Formula & Symmetry & Case & Method & Remark & Result & expt. \\
\hline
Li2Tl2SiS6 & Cc & - & SevenNet-0 (machine-learned potential) & without LO-TO splitting & highest-frequency Γ mode without LO–TO splitting 482 cm-1 & - \\
MgBr2 & P-3m1 & at 300 K & r2SCAN+rVV10 & - & third-order force as a percentage of the second-order force for classical thermal displacements 21; four-phonon scattering as a percentage of all scattering of heat-carrying phonons 9; percent of lattice heat conduction due to interband phonon tunneling 2 & - \\
W7MoSe16 & P-6m2 & interstitial H & HSE & - & (0/+) level relative to the valence band maximum 1.17 eV; donor ionization energy (0/+) 0.31 eV & - \\
Tl2PbZrTe4 & C2/c & - & r2SCAN+rVV10 & - & E_above_hull 0.0 meV atom⁻¹; E_coh 3.64 eV atom⁻¹; D_calc 7.58 g/cm³; energy of formation including the spin-orbit interaction -0.610 eV atom⁻¹ & - \\
a-Si0.95Al0.05O1.975 & - & - & r2SCAN+rVV10 & a learned potential made the glass & material density 2.244 g/cm³; E 71.720 GPa; average cation coordination 4.010; bond length (mean) 1.626 Å; formation energy per atom -2.967 eV atom⁻¹ & - \\
CaWO4 & P2/c & - & PET-OMAD-S (machine-learned potential) & without LO-TO splitting & highest-frequency Γ mode without LO–TO splitting 883 cm-1 & CaWO4 (scheelite, I41/a): highest zone-centre phonon = 912 cm⁻¹ (quoted from earlier observation) \\
dysprosium oxysulfide & P-3m1 & p-type transport & HSE & - & max. power factor/τ (T = 300 K) 16 ×10¹⁰ W/(m K² s); max. power factor/τ (T = 600 K) 33 ×10¹⁰ W/(m K² s); max. power factor/τ (T = 900 K) 47 ×10¹⁰ W/(m K² s) & - \\
Mg2SnVO6 & P1 & 300 K & r2SCAN+U & - & lattice thermal conductivity (kL) 9.8 W m⁻¹ K⁻¹; lattice thermal conductivity κ_pure of isotopically pure material 9.9 W m⁻¹ K⁻¹; κ_lat (grain size 100 nm) 5.6 W m⁻¹ K⁻¹; thermal diffusivity of the lattice 3.3 mm²/s; isochoric heat capacity Cv 2.93 MJ/(m³ K); heat-capacity-weighted phonon–phonon linewidth in per cent of frequency 1.5 & - \\